DFT results

With r²SCAN+rVV10, we obtain for BiClF8 (space group P-1) an energy separation ΔE to the next valence band of 0.01 eV.
With r2SCAN, we obtain for tetragonal BiZr<sub>2</sub>O<sub>2</sub> (space group I4/mmm, tetragonal) a Fermi-level density of states of 0.30 per eV per atom.
Calculations on tetragonal Y<sub>5</sub>Zn<sub>2</sub>Te (space group I4/mcm, tetragonal) with r2SCAN yield an occupation n_4d per Y atom of 2.3, an yttrium 4d band centre (filled states only, Fermi level at zero) of -1.61 eV, an occupation n_3d per Zn atom of 9.9, a zinc 3d band centre (filled states only, Fermi level at zero) of -7.17 eV, an occupation n_5s per Te atom of 1.7 and a tellurium 5s band centre (filled states only, Fermi level at zero) of -12.70 eV.
Calculations on diffusion of interstitial Cl in orthorhombic disilicon dinitride oxide (singly negative) with CCSD(T) embedded in RPA+ (remark: this method missed its lab check) yield an activation energy for migration along [0 0 1] of 0.62 eV.
Calculations on orthorhombic BaLa<sub>3</sub>Cr<sub>3</sub>TiO<sub>12</sub> (space group Pmmm, orthorhombic) with r2SCAN yield a Néel temperature of 243 K, a magnetic transition temperature from mean-field theory (MFT) of 420 K, a Curie–Weiss temperature of -468 K, a total magnon bandwidth W<sub>mag</sub> of 87 meV, a maximum magnon propagation speed of 29 km s⁻¹ and a spin-wave velocity along the slowest direction of 15 km s⁻¹.
Calculations on monoclinic lanthanum dioxycarbonate (La<sub>2</sub>O<sub>2</sub>(CO<sub>3</sub>)) (space group C2/c, monoclinic) with r2SCAN yield a formation energy per atom of -3.05 eV atom⁻¹.
With HSE06, we obtain for H migration by the interstitial mechanism in GaP (space group F-43m) (zinc-blende, charge -1) a migration barrier in all three dimensions of 1.00 eV.
With r2SCAN, we obtain for RbGd3F10 (space group P63mc) a hole eff. mass (ab plane) of 25 mₑ.
With HSE06, we obtain for a neutral Si monovacancy (site 3 of 8) in monoclinic Sn<sub>3</sub>Si<sub>8</sub>C<sub>3</sub> (space group Cm, monoclinic) (42-atom supercell) a density of states within about 0.4 eV of the Fermi energy of 0.184 states/eV per atom.
With PET-OMat-S (machine-learned potential), we obtain for trigonal HfZrRuN<sub>3</sub> (space group P3m1, trigonal) a lowest optical-branch frequency at the BZ center (negative for an imaginary mode) of 104.2 1/cm.
With r²SCAN+rVV10 with HSE06 band edges, we obtain for ZrSe<sub>2</sub>/PtSTe bilayer (remark: unreliable, as it has next to no gap) a barrier height for electrons going from the bottom layer to the top layer of -0.955 eV.
Calculations on hexagonal LuAuSi (space group P-6m2, hexagonal) with r2SCAN yield an unscreened free-carrier plasma energy ħω_p of 2.11 eV, a smallest principal value of unscreened ħω_p of 1.68 eV, a lowest plasmon excitation energy of 16.46 eV, a solar absorptivity of the opaque material of 45 %, a T<sub>vis</sub> of a 10 nm film of 20 % and a spectral width of the hyperbolic regime of 0.06 eV.
With r2SCAN, we obtain for cubic Fe<sub>2</sub>GaSi (space group Pm-3m, cubic) a lightness in the CIE L*a*b* color space of 76, an a* coordinate in CIELAB color space of 1, a b* of 8 and a CIELAB chroma of 8.
With r²SCAN+rVV10, we obtain for tetragonal Sn<sub>5</sub>SbTe<sub>4</sub> (space group I4/mmm, tetragonal) an average volume per atom of 30.9 Å³ per atom.
With r2SCAN, we obtain for tetragonal YIrBN (space group P4/nmm, tetragonal) a wavelength of the dip in R(λ) of 490 nm and a dip reflectance of 28 %.
With r2SCAN, we obtain for orthorhombic Mg<sub>5</sub>Pt<sub>2</sub>Bi<sub>2</sub> (space group Cmce, orthorhombic) a principal EFG component V<sub>zz</sub> at the Bi site of -18.9 ×10²¹ V/m², a η<sub>Q</sub>(Bi) of 0.70, a Bi quadrupolar coupling magnitude of 193 MHz and a frequency of the uppermost Bi NQR line of 30.8 MHz.
With r²SCAN+rVV10, we obtain for the FeS<sub>2</sub> (100) (Pa-3)/Ge (100) (Fd-3m) interface an interfacial work of separation of 1.34 J m-2, a minimum distance across the interface d<sub>min</sub> of 2.40 Å and an interface dipole of 0.362 eV.
With r²SCAN+U, we obtain for Cu2FeOCl2 (space group Cmc21) a minimum iron–oxygen bond distance d<sub>min</sub> of 1.90 Å, a minimum copper–oxygen bond distance d<sub>min</sub> of 1.95 Å and a minimum copper–chlorine bond distance d<sub>min</sub> of 2.25 Å.
Calculations on orthorhombic Pd<sub>3</sub>AuSn<sub>2</sub> (space group Pmc2<sub>1</sub>, orthorhombic) with r2SCAN yield a total DOS at the Fermi energy calculated with SOC of 0.31 per eV per atom.
With r2SCAN, we obtain for orthorhombic strontium chlorate (Sr(ClO<sub>3</sub>)<sub>2</sub>) (space group Fdd2, orthorhombic) (remark: signs depend on the cell's orientation) a NLO coefficient d33 of 0.55 pm/V, a NLO coefficient d32 of 0.15 pm/V and a NLO coefficient d31 of 0.04 pm/V.
Calculations on As2 Eu1 I1 O4 (space group P4/mmm) with LDA+U yield an average volume per atom of 15.0 Å³ per atom.
With r2SCAN, we obtain for orthorhombic Sb<sub>3</sub>O<sub>7</sub>F (space group Cmmm, orthorhombic) an occupation n_5s per Sb atom of 0.6, a centroid of the occupied Sb 5s PDOS (E<sub>VBM</sub> = 0) of -9.12 eV, an occupation n_5p per Sb atom of 1.0, a centroid of the occupied Sb 5p PDOS (E<sub>VBM</sub> = 0) of -5.49 eV, an occupation n_2p per O atom of 5.1 and a centroid of the occupied O 2p PDOS (E<sub>VBM</sub> = 0) of -2.82 eV.
Calculations on Sn4SeS3 (space group Pm) with HSE06 yield a calculated electronic band gap of 1.02 eV. In experiments on SnS0.75Se0.25 (alloy, orthorhombic, Pnma), the smallest direct gap is 1.2 eV (film, UV-Vis transmission).
Calculations on trigonal Mg<sub>3</sub>Ge<sub>2</sub>O<sub>5</sub>(OH)<sub>4</sub> (space group P31m, trigonal) with GIPAW in r²SCAN-L, on the structure from r²SCAN yield a ²⁵Mg NMR shift of 15.4 ppm.
With r2SCAN, we obtain for monoclinic Y<sub>3</sub>Pd<sub>2</sub>Sn<sub>4</sub> (space group C2/m, monoclinic) an elastic stiffness constant C<sub>46</sub> of -3.5 GPa.
With r²SCAN with HSE06 band edges, we obtain for Lu<sub>3</sub>Si<sub>5</sub>/InGaAs<sub>2</sub> (110) (remark: this method failed a lab check: a barrier's change between two contacts on one III–V crystal; this method failed a lab check: a barrier's change between two nitrides or other such compounds on Si or Ge) an n-type barrier height of -0.64 eV and a p-type barrier height of 1.16 eV.
Calculations on V3S2 (space group I4/mmm) (at 3 GPa) with HSE06+D3(BJ) (remark: without LO-TO splitting) yield a highest phonon wavenumber at q = 0 (without LO–TO splitting) of 446 1/cm.
With G0W0@r²SCAN, we obtain for trigonal Ba<sub>2</sub>MgCd<sub>6</sub> (space group P-3m1, trigonal) a G0W0 electron lifetime at 2 eV of 5.4 fs, a hot-electron inelastic mean free path at 2 eV calculated with G0W0 of 3.1 nm, a hot-electron inelastic mean free path at 5 eV calculated with G0W0 of 0.8 nm, an inelastic lifetime τ of 2 eV holes in the G0W0 approximation of 3.6 fs and a hole λ<sub>inel</sub> (2 eV, G₀W₀) of 1.8 nm.
With r²SCAN+D3(BJ), we obtain for rhombohedral LaH<sub>2</sub>Br (space group R-3m, rhombohedral) a ρ of 4.950 g/cm³, a mean distance to the closest neighbouring atom of 2.530 Å, an a-axis length of 4.028 Å, a c lattice constant of 31.64 Å and an average distance from the Br site to its 7 nearest neighbors of 3.121 Å.
With PET-OMAD-S (machine-learned potential), we obtain for monoclinic Mg<sub>2</sub>Cd<sub>2</sub>SSe<sub>3</sub> (space group Cm, monoclinic) an average volume per atom of 26.2 Å³ per atom.
Calculations on monoclinic NaBa<sub>3</sub>MoO<sub>6</sub> (space group C2/c, monoclinic) with r²SCAN+U yield a hull distance of 0.0 meV/atom and a ρ of 5.79 g/cm³.
With r2SCAN, we obtain for monoclinic HgPuO<sub>4</sub> (space group P2<sub>1</sub>/c, monoclinic) a hull distance of 64 meV/atom, a cohesive energy of the solid of 4.38 eV atom⁻¹, a ρ of 8.51 g/cm³ and a formation energy with SOC of -1.937 eV atom⁻¹.